Simulation summary

r2SCAN run on monoclinic Bi3(Se2O5)(SeO3)3F (P2_1) (remark: signs depend on the cell's orientation) finished: electronic term of the EO tensor element r22 = 0.36 pm/V, electronic term of the EO tensor element r61 = 0.28 pm/V, electronic term of the EO tensor element r52 = -0.03 pm/V, electronic term of the EO tensor element r12 = 0.29 pm/V, electronic term of the EO tensor element r32 = 0.24 pm/V, electronic term of the EO tensor element r43 = 0.24 pm/V
HSE06 run on YGaN2 (P-3m1) finished: calculated minimum direct energy gap = 1.672 eV, direction-averaged hole mass m_h (harmonic mean) = 0.484 mₑ, 50th-percentile optical transition energy = 6.247 eV
r2SCAN run on LaCu3Al2 (Cmmm) finished: calculated density = 6.30 g/cc, energy relative to competing phases = -6 meV/atom, cohesive energy = 4.20 eV atom⁻¹, Fermi-level density of states = 0.42 per eV per atom
r2SCAN+rVV10 run on Na(110)/Nb2Se(001) interface finished: work per unit area to separate the interface into two free surfaces = 0.846 J m-2, shortest distance across the interface = 2.84 Å, contact potential difference Φ(Na) − Φ(Nb2Se) = -0.720 eV
HSE06 with spin–orbit coupling run on Ge1−xSnx (x = 0.125)/Si1−xGex (x = 0.625), strained to Ge (001) finished: band offset VBM(Ge0.875Sn0.125) − VBM(Si0.375Ge0.625) = 0.473 eV, calculated band gap of Si0.375Ge0.625 = 0.719 eV
GFN1-xTB (tight binding) run on 3R-tungsten(IV) sulfide (R3m), -0.8% uniaxial deformation along [1-100] (remark: doubtful: it relaxed to a cell whose proportions differ from the given one's by over 8%) finished: wavenumber of the lowest-lying optical phonon at the Brillouin zone centre (negative if imaginary) = 309.7 cm-1
r2SCAN run on rhombohedral KSc(CO3)2 (R-3) finished: calculated band gap E_g = 4.37 eV
r2SCAN run on Pd3Cu2Au7 (Fmmm) finished: density of states at the Fermi energy = 0.29 per eV per atom
r2SCAN run on rhombohedral Y2Th (R-3m) finished: net spin moment = 0.00 μ_B/atom
r2SCAN with spin–orbit coupling run on orthorhombic KNaGeO3 (Pna2_1), hole-type charge carriers (remark: The holes are so heavy that they may hop rather than move in bands, which the calculation assumes) finished: S at carrier concentration 1e+18 cm⁻³ and T = 600 K = 816 uV/K, S at carrier concentration 1e+19 cm⁻³ and T = 600 K = 618 uV/K, S at carrier concentration 1e+20 cm⁻³ and T = 600 K = 419 uV/K, S at carrier concentration 1e+21 cm⁻³ and T = 600 K = 219 uV/K
PBE0 run on K2NiF4-type calcium orthosilicate (I4/mmm), +2% equibiaxial strain in (100) (remark: without LO-TO splitting) finished: maximum zone-center phonon frequency (no LO-TO splitting) = 782 cm-1
r2SCAN run on TiNbMo4 (Cmmm) finished: elastic modulus c11 = 353 GPa, elastic modulus c12 = 138 GPa, elastic modulus c13 = 192 GPa, elastic modulus c22 = 367 GPa, elastic modulus c23 = 136 GPa, elastic modulus c33 = 351 GPa
r2SCAN run on Nb5Rh (Cmmm) finished: number of 4d electrons per niobium atom in filled states = 4.2, band center ε_4d − E_F of occupied Nb states = -2.06 eV, number of 4d electrons per rhodium atom in filled states = 8.1, band center ε_4d − E_F of occupied Rh states = -3.43 eV
r2SCAN with spin–orbit coupling run on HfI2Cl2 (P2/c) finished: spin splitting of the valence band = 0.00 meV, k-linear spin-splitting coefficient of the valence band = 0.00 eV Å, conduction band spin-splitting energy = 0.00 meV, conduction-band spin-splitting coefficient α = 0.00 eV Å
r2SCAN+rVV10 run on tetragonal stannous sulfide (I-4) finished: donor level depth E_C − E_D (hydrogenic model) = 17.5 meV, orbit radius of a donor electron in the hydrogenic model = 21.5 Å, static dielectric constant for point-charge screening = 19.1
r2SCAN with HSE06 band edges run on sinoite (disilicon dinitride oxide), Co atom occupying a Si lattice site (CoSi) finished: (+1/0) level relative to the valence band maximum = 0.71 eV, (+1/0) level's depth below the conduction band minimum = 5.90 eV, (0/-1) level relative to the valence band maximum = 1.96 eV, (0/-1) level's depth below the conduction band minimum = 4.65 eV, (-1/-2) level relative to the valence band maximum = 3.90 eV, (-1/-2) level's depth below the conduction band minimum = 2.70 eV
SevenNet-l3i5 (machine-learned potential) run on tetragonal BaCuPTe4 (I-4) (remark: without LO-TO splitting) finished: maximum zone-center phonon frequency (no LO-TO splitting) = 299 cm-1
r2SCAN run on EuNi2P2 (I4/mmm) finished: logarithmic derivative of the magnetic moment with respect to volume = 0.06, bulk modulus = 113 GPa [measured: bulk modulus 103 GPa (single crystal, single-crystal XRD in diamond anvil cell)]
HSE06 with spin–orbit coupling run on Ge/Si1−xGex (x = 0.71875), strained to Si0.1875Ge0.8125 (110) finished: band offset CBM(Si0.28125Ge0.71875) − CBM(Ge) = 0.0233 eV, band offset VBM(Ge) − VBM(Si0.28125Ge0.71875) = 0.263 eV, calculated band gap of Ge = 0.662 eV, calculated band gap of Si0.28125Ge0.71875 = 0.949 eV
r2SCAN run on Mg3Hf2 (R-3m) finished: elastic modulus c11 = 135 GPa, elastic modulus c12 = 41.3 GPa, elastic modulus c13 = 15.9 GPa, elastic modulus c33 = 137 GPa, elastic modulus c44 = 18.0 GPa, elastic modulus c14 = -21.2 GPa
r2SCAN run on BaAl(BO3)F2 (P-62c) finished: volume = 12.1 Å^3/atom [measured: BaAl(BO3)F2 (P63/m): volume 12.12 Å³/atom (diffraction)]
r2SCAN run on rhombohedral CaMg2Ni9 (R-3m) finished: net spin moment = 0.32 μ_B/atom
HSE06 run on cubic In7GaP8 (F-43m), O atom occupying a P lattice site (OP), at (0.88, 0.88, 0.88) on a 16e lattice site finished: (+1/0) level relative to the valence band maximum = 1.22 eV, (+1/0) level's depth below the conduction band minimum = 0.19 eV
HSE06 run on ReAlB4 (P6/mmm) finished: bulk modulus B = 268 GPa
r2SCAN run on (111)-oriented cubic Co7Rh surface (Fm-3m) finished: γ_surf = 2.24 J m-2
HSE06 run on MoxW1−xSe2 (x = 0.5) (P6_3/mmc), configurationally random alloy finished: calculated band gap including spin-orbit coupling = 1.41 eV, calculated minimum direct band gap = 1.85 eV, calculated band gap bowing parameter = 0.02 eV [measured: Mo0.5W0.5Se2 (monolayer, P63/mmc): optical gap 1.65 eV (monolayer, 12 K, photoluminescence)]
HSE06 with spin–orbit coupling run on tetragonal TlAgI2 (I4/mcm), hole-type charge carriers finished: peak thermoelectric power factor per relaxation time at 300 K = 6.8 ×10¹⁰ W/(m K² s), peak thermoelectric power factor per relaxation time at 600 K = 16 ×10¹⁰ W/(m K² s), peak thermoelectric power factor per relaxation time at 900 K = 25 ×10¹⁰ W/(m K² s)
r2SCAN with hybrid band edges run on InAlAs2–a-Nb0.7Si0.3O2.35 interface (remark: a learned potential made the glass; this method failed its lab check) finished: conduction band offset (Nb0.7Si0.3O2.35 relative to InAlAs2) = 0.411 eV, valence band offset (barrier for holes) = 3.941 eV
r2SCAN+D4 run on rhombohedral strontium zincate (R-3m) finished: calculated band gap E_g = 2.72 eV [measured: SrZnO2 (Pnma): band gap 3.95 eV (nanostructure, optical absorption edge)]
HSE06 run on CeIn4Al3(BO3)8 (R-3), neutral O vacancy finished: net magnetic moment of the vacancy supercell relative to the pristine supercell = 0.00 μB
r2SCAN run on tetragonal ScPb2NbO6 (P4/mmm) finished: formation enthalpy = -2.52 eV atom⁻¹
r2SCAN run on orthorhombic Y5ZrRh6 (Immm) finished: average partial charge on yttrium by Bader partitioning = 1.61 e, average partial charge on zirconium by Bader partitioning = 1.62 e, average partial charge on rhodium by Bader partitioning = -1.61 e